Computed values

Pa2Np2S7 in Cm; r2SCAN; shortest Pa–S bond length 2.74 Å; shortest Np–S bond length 2.78 Å
Zr6C2NSe3 in C2/m; r2SCAN; C-site Vzz 0.21 ×10²¹ V/m²; EFG asymmetry parameter η at the C site 0.03; N-site Vzz 0.14 ×10²¹ V/m²; EFG asymmetry parameter η at the N site 0.37; abs(CQ) for N 0.069 MHz; max. NQR freq. (N) 0.058 MHz
hexagonal ZrSeS in P63mc, #186; r2SCAN+rVV10; electron mass m* in the basal (ab) plane 0.51 m_0; me* along c 28 m_0
tetragonal intermetallic Hf4MoIn3 in P4/mmm, #123; r2SCAN; volume 20.9 A^3/atom
triclinic CsAg2MnCl6 (cesium silver manganese chloride) in P-1, #2; r2SCAN+U+rVV10; g(EF) 0.39 per eV per atom
monoclinic LaP5 (lanthanum phosphide) in P21/m, #11; r2SCAN (remark: without LO-TO splitting); ω_max(Γ) 498 cm⁻¹
monoclinic BiAsSe in C2/m, #12, at 1 GPa; r2SCAN+D3(BJ); volume 26.8 A^3/atom
monoclinic SrTcO3 (strontium technetium oxide) in C2/m, #12, substitutional indium on the technetium site (In_{Tc}), 1 in 6; PBEsol; energy of substitution 2.63 eV
monoclinic Lu(IO3)F2 in C2, #5; HSE06; calculated Eg^dir 5.42 eV; calculated band gap with SOC 5.26 eV; calculated minimum direct band gap with spin-orbit coupling 5.33 eV
monoclinic intermetallic SrCoPd in P21/m, #11; r2SCAN (remark: the magnetic order is undecided); total magnetic moment per atom 0.61 Bohr magnetons per atom
orthorhombic Ca3SbP in Pnma, #62; r2SCAN+rVV10; bulk modulus B0 43 GPa
monoclinic Bi2AlSe4Br in C2/m, #12; r2SCAN+rVV10; abs(CQ) for Al 5.17 MHz; max. NQR freq. (Al) 1.51 MHz; Br-site Vzz -16.0 ×10²¹ V/m²; EFG asymmetry parameter η at the Br site 0.72; abs(CQ) for Br 119 MHz; max. NQR freq. (Br) 64.6 MHz
monoclinic Cs3AcSc2Te6 (cesium actinium scandium telluride) in C2/m, #12; r2SCAN+rVV10; Sc-site Vzz 0.168 ×10²¹ V/m²; EFG asymmetry parameter η at the Sc site 0.44; abs(CQ) for Sc 0.893 MHz; max. NQR freq. (Sc) 0.188 MHz; Ac-site Vzz 9.02 ×10²¹ V/m²; EFG asymmetry parameter η at the Ac site 0.19
Ca2MgBiSb in Cmc21; HSE06 + SOC; intrinsic a-axis conductivity per unit relaxation time (σa/τ) at T = 300 K 0.0013 ×10¹⁸ per Ω m s; intrinsic a-axis conductivity per unit relaxation time (σa/τ) at T = 600 K 0.12 ×10¹⁸ per Ω m s; intrinsic a-axis conductivity per unit relaxation time (σa/τ) at T = 900 K 0.70 ×10¹⁸ per Ω m s; σb/τ (undoped, 300 K) 0.00069 ×10¹⁸ per Ω m s; σb/τ (undoped, 600 K) 0.053 ×10¹⁸ per Ω m s; σb/τ (undoped, 900 K) 0.30 ×10¹⁸ per Ω m s
P-3m1 PtSe2(0001)/R-3m CaCN2(11-20) contact; r2SCAN+rVV10 with HSE06 band edges (remark: this method failed a lab check: a barrier's change between two metals on one substrate); n-type SBH 3.98 eV; p-type SBH 0.87 eV
orthorhombic LiCuPa2S5 (lithium copper protactinium sulfide) in Cmc21, #36; r2SCAN; mean net atomic charge of Li from Bader analysis 0.90 e; mean net atomic charge of Cu from Bader analysis 0.47 e; mean net atomic charge of Pa from Bader analysis 2.16 e; mean net atomic charge of S from Bader analysis -1.14 e
SrBiF7 in P21/m, holes; HSE06 + SOC (remark: The holes are so heavy that they may hop rather than move in bands, which the calculation assumes); highest power factor normalised by the relaxation time at 300 K 8.8 ×10¹⁰ W/(m K² s); highest power factor normalised by the relaxation time at 600 K 14 ×10¹⁰ W/(m K² s); highest power factor normalised by the relaxation time at 900 K 13 ×10¹⁰ W/(m K² s)
amorphous Ni55Ta20Si15Al10; r2SCAN (remark: a learned potential made the glass); specific heat capacity in the harmonic approximation at 100 K 0.176 J g⁻¹ K⁻¹; specific heat capacity in the harmonic approximation at 150 K 0.236 J g⁻¹ K⁻¹; specific heat capacity in the harmonic approximation at 200 K 0.269 J g⁻¹ K⁻¹; specific heat capacity in the harmonic approximation at 250 K 0.288 J g⁻¹ K⁻¹; specific heat capacity in the harmonic approximation at 300 K 0.300 J g⁻¹ K⁻¹; specific heat capacity in the harmonic approximation at 400 K 0.313 J g⁻¹ K⁻¹
PtTe2 in Pnnm; MACE-MPA-0 (machine-learned potential); volume 26.5 A^3/atom [observed: PtTe2 (P-3m1): volume 24.43 Å³/atom (diffraction)]
tetragonal Ni9InGe2 (nickel indium germanide) in P4/mmm, #123; r2SCAN; g(EF) 0.69 per eV per atom
La2MnIr4P3 in P-4m2; r2SCAN (remark: metallic, and in good metals electrons carry most of the heat); ratio of bulk modulus to shear modulus 2.17; vl 5.01 km s⁻¹; transverse sound velocity 2.68 km s⁻¹; average acoustic velocity 2.99 km s⁻¹; Debye temperature TD 345 K; theoretical minimum κL 0.87 W m⁻¹ K⁻¹
cubic intermetallic Au7Pb in Fm-3m, #225; EAM (force field); volume 18.5 A^3/atom
trigonal SrCaAg2P2 (strontium calcium silver phosphide) in P-3m1, #164; r2SCAN; highest LO frequency of the IR-active modes 286 cm⁻¹
rhombohedral Y2ZnTe (yttrium zinc telluride) in R-3m, #166; r2SCAN+rVV10; width of the energy range where the principal components of Re ε differ in sign 0.00 eV; average imaginary part of the interband relative permittivity (800–2500 nm) 17